Calculated properties

calcium orthogermanate (Ca2GeO4) in P2_1/c | rigid-ion Morse (force field) | polycrystalline shear modulus in the Voigt-Reuss-Hill approximation: 34.35 GPa | VRH Young's modulus: 91.52 GPa | Hill-averaged Poisson ratio: 0.332 | isotropic aggregate VP: 5.944 km s⁻¹ | transverse sound velocity vt of the polycrystalline aggregate: 2.979 km s⁻¹ | Debye temperature from elastic wave velocities: 420.0 K
SrLaAgS3 in Cmcm | r2SCAN+rVV10 | volume: 25 Å3/atom
SrMgGe in P4/nmm, calculated at 300 K | r2SCAN | phonon frequency at which cumulative κ_lat reaches 50% of the total: 74 cm⁻¹ | phonon frequency at which cumulative κ_lat reaches 90% of the total: 130 cm⁻¹
GaCl2I in C2/m | r2SCAN+rVV10 (remark: doubtful: it relaxed to a cell whose proportions differ from the given one's by over 8%) | volume: 34 Å3/atom
Co5Al4Ge in P4/mmm | r2SCAN | ΔHf: -0.4 eV atom⁻¹
Mg4MnTe4S in I-4, calculated at 300 K | r2SCAN+rVV10 | median free path ℓ of the phonons that carry heat: 200 nm | median phonon group velocity (heat-carrying modes): 2.1 km s⁻¹ | thermal-conductivity-weighted median phonon lifetime: 85 ps
Sr2LaO3 in I4/mmm | PBEsol | bulk elastic modulus: 108 GPa
VNiSi in Pnma | PBEsol | unit-cell edge length a: 5.922 Å | cell parameter along the b axis: 3.503 Å | cell length c: 6.859 Å | D_calc: 6.428 g/cm³ | average nearest-neighbour interatomic distance: 2.324 Å | minimum nearest-neighbour distance: 2.240 Å; vs expt.: a = 5.956 Å (powder, Guinier X-ray diffraction, on the paper's own axes)
ScCu4Al in F-43m | r2SCAN | unit-cell edge length a: 6.892 Å
Na2CuPt2O6 in C2/m | r2SCAN shifted to the HSE06 gap | direct absorption edge (α = 1 μm⁻¹): 4.04 eV | calculated blueshift of the absorption onset from the bandgap: 0.61 eV | direct absorption edge (α = 10 μm⁻¹): 4.33 eV | direct contribution to the absorption coefficient at 589 nm: 0.00 per μm | ideal solar cell efficiency η (thickness L = 0.5 μm, direct absorption): 0.2 %
Ba5La3S8 in R-3m | r2SCAN+rVV10 | imaginary part of the interband dielectric function at 0.5 eV: 3.9 | imaginary part of the interband dielectric function at 0.75 eV: 1.2 | imaginary part of the interband dielectric function at 1 eV: 0.55 | imaginary part of the interband dielectric function at 1.25 eV: 0.31 | imaginary part of the interband dielectric function at 1.5 eV: 0.49 | imaginary part of the interband dielectric function at 2 eV: 1.1
(11-20)-oriented CsRhSe2 surface in R3m, slab thickness = 5.8 Å | SCAN | surface electron affinity: 3.0 eV
Al2Se2S in I41md | r2SCAN+rVV10 shifted to the HSE06 gap | long-wavelength refractive index: 2.15 | high-frequency relative permittivity: 4.64 | refractive index at 589 nm: 2.23 | birefringence Δn at long wavelengths: 0.005 | optical anisotropy Δn (589 nm): 0.003 | Abbe coefficient: 20
Mn3Sn2 in Pnma | r2SCAN (remark: the magnetic order is undecided) | net spin moment: 2.1 Bohr magnetons per atom
Mg11Ni4Ga9 in Cmmm | r2SCAN | free-carrier plasma frequency: 5.78 eV | RMS Fermi velocity: 7.73 ×10⁵ m/s | λ × ρ0: 12.1 ×10⁻¹⁶ Ω m² | ħω_p,min: 5.12 eV | highest plasma frequency ωp in any direction: 6.83 eV | ρλ product along the best axis: 9.37 ×10⁻¹⁶ Ω m²
Cu2CdHfSe4 in Ama2 | LDA | calculated band gap: 0.0 eV